Within r²SCAN, CuAgB2S4 [I-4] is found to have a formation energy from the elements of -0.37 eV/atom. Within r²SCAN, Mg4Se3S [P-43m] is found to have a formation energy from the elements of -1.51 eV/atom. Within r²SCAN, zirconium cobalt selenide (Zr₆CoSe₂) [#189] is found to have a formation energy from the elements of -0.77 eV/atom. Measurements on SnSe2 (P-3m1) find a formation enthalpy of -120 kJ/mol (298 K, thermochemical tables). tin selenide (SnSe₂) [#166] was studied in vdW-DF3-opt2, where its formation energy from the elements equals -0.32 eV/atom. Within r²SCAN, CrTe5 [P2/m] is found to have a formation energy from the elements of -0.13 eV/atom. Within r²SCAN, rhodium boride (RhB) [#187] is found to have a formation energy from the elements of -0.28 eV/atom. intermetallic Co₆CuAu [#10] was studied in PET-OMat-S (machine-learned potential), where its formation energy from the elements equals 0.17 eV/atom. AlB2-type Si₂Y was studied in SevenNet-0 (machine-learned potential), where its formation energy from the elements equals -0.54 eV/atom. A random alloy of InP0.378Sb0.622 [F-43m] was studied in r2SCAN+rVV10, where its formation energy from the elements equals -0.23 eV/atom. Within r2SCAN+rVV10, rubidium americium telluride (RbAmTe₂) [#194] is found to have a formation energy from the elements of -1.42 eV/atom. intermetallic Ta₂CuZn₃ [#194] was studied in r²SCAN, where its formation energy from the elements equals -0.10 eV/atom. Within r2SCAN+rVV10, zinc gallium hafnium sulfide (ZnGa₂HfS₆) [#12] is found to have a formation energy from the elements of -1.14 eV/atom. zirconium titanium nitride (ZrTiN) [#65] was studied in r²SCAN, where its formation energy from the elements equals -1.40 eV/atom. Within PET-OMat-S (machine-learned potential), intermetallic TaMoW₆ [#65] is found to have a formation energy from the elements of -0.05 eV/atom. calcium gold nitride (Ca₆Au₂N) [#14] was studied in r²SCAN, where its formation energy from the elements equals -0.73 eV/atom. In experiments on RhGa3 (P42/mnm), the formation enthalpy is -179.6 kJ/mol (powder, high-temperature direct synthesis calorimetry). Within PET-OMATPES (a learned potential that was trained on r2SCAN), at its own relaxed structure and not DFT's, intermetallic RhGa₃ [#136] is found to have a formation energy from the elements of -0.43 eV/atom. Within r2SCAN+U+rVV10, Br₂FInMn [#123] is found to have a formation energy from the elements of -1.52 eV/atom. Within r²SCAN, intermetallic MnNi₆Ir [#123] is found to have a formation energy from the elements of -0.09 eV/atom. Within r²SCAN, intermetallic MgWRh₂ [#123] is found to have a formation energy from the elements of -0.33 eV/atom. intermetallic AuInSn [#46] was studied in vdW-DF-C09, where its formation energy from the elements equals -0.13 eV/atom. Within r2SCAN+U, calcium zinc vanadium fluoride (CaZnVF₆) [#163] is found to have a formation energy from the elements of -3.26 eV/atom. yttrium zirconium nitride (Y₂Zr₂N₃) [#12] was studied in r²SCAN, where its formation energy from the elements equals -1.62 eV/atom. silver indium iodide (Ag₂InI₅) [#5] was studied in r²SCAN, where its formation energy from the elements equals -0.46 eV/atom. Within r²SCAN, intermetallic Pt₂CuSn [#59] is found to have a formation energy from the elements of -0.35 eV/atom.